Calculated properties

compound; symmetry; case; theory; result; observed
GaAl5P5As; Cm; -2% biaxial strain in the (001) plane; r2SCAN; "lowest zone-center optical phonon frequency (negative if imaginary) 86.97 cm⁻¹; mean clamped-ion dielectric constant 7.786; zero-frequency electronic refractive index (directional average) 2.790"; -
monoclinic MgCd2Zn4O7; No. 8; +0.5% (001) biaxial strain; r2SCAN; lowest zone-center optical phonon frequency (negative if imaginary) 62.70 cm⁻¹; -
Lu4Se5S; P-1; -; r2SCAN; lowest zone-center optical phonon frequency (negative if imaginary) 66.24 cm⁻¹; -
hexagonal CaHfCu4Al2; No. 187; -; MACE-MPA-0 (machine-learned potential); lowest zone-center optical phonon frequency (negative if imaginary) 86.50 cm⁻¹; -
cubic Au2As; No. 225; -; r2SCAN; lowest zone-center optical phonon frequency (negative if imaginary) 70.64 cm⁻¹; -
2H-NbSe2; -; +4.5% (0001) biaxial strain; r2SCAN+D3(BJ); lowest zone-center optical phonon frequency (negative if imaginary) 18.02 cm⁻¹; -
rhombohedral PtN2O2; No. 166; +3% (0001) biaxial strain; rev-vdW-DF2; lowest zone-center optical phonon frequency (negative if imaginary) 57.58 cm⁻¹; -
KVOBr3Cl; P1; -; r2SCAN; lowest zone-center optical phonon frequency (negative if imaginary) 53.05 cm⁻¹; -
Ruddlesden–Popper Sr4Ti3O10; -; -0.5% (001) biaxial strain; PBEsol; "lowest zone-center optical phonon frequency (negative if imaginary) 69.27 cm⁻¹; mean clamped-ion dielectric constant 5.662; zero-frequency electronic refractive index (directional average) 2.380; double refraction (ne − no) -0.056"; unstrained Sr4Ti3O10 (I4/mmm): electronic permittivity 4.7 (powder, infrared reflectivity fit)
monoclinic BiSb3STe5; No. 6; -; SevenNet-0+D3(BJ) (machine-learned potential); lowest zone-center optical phonon frequency (negative if imaginary) 33.17 cm⁻¹; -
c-Zr3N4; I-43d; -0.5% biaxial strain in the (110) plane; PET-OMat-S (machine-learned potential); lowest zone-center optical phonon frequency (negative if imaginary) 120.9 cm⁻¹; -
PdAgNiSn2; P3m1; -; HSE06; lowest zone-center optical phonon frequency (negative if imaginary) 88.66 cm⁻¹; -
cubic HfNiCuIn; No. 216; -1% (001) biaxial strain; HSE06; lowest zone-center optical phonon frequency (negative if imaginary) 132.2 cm⁻¹; -
Li3PO4; P-3m1; -; r2SCAN+D3(BJ); lowest zone-center optical phonon frequency (negative if imaginary) 133.7 cm⁻¹; -
monoclinic ScNbS4; No. 13; -; r2SCAN; lowest zone-center optical phonon frequency (negative if imaginary) 57.55 cm⁻¹; -
monoclinic ordered NbAs0.25P0.75; No. 5; +1.5% (001) biaxial strain; PET-OMat-S (machine-learned potential); lowest zone-center optical phonon frequency (negative if imaginary) 141.4 cm⁻¹; -